{"compound": "SbTaO4", "space_group": "#36", "observed": "SbTaO4 (Pna21): band gap 3.7 eV (powder, diffuse reflectance)", "method": "LDA", "theoretical smallest direct gap [eV]": 2.482}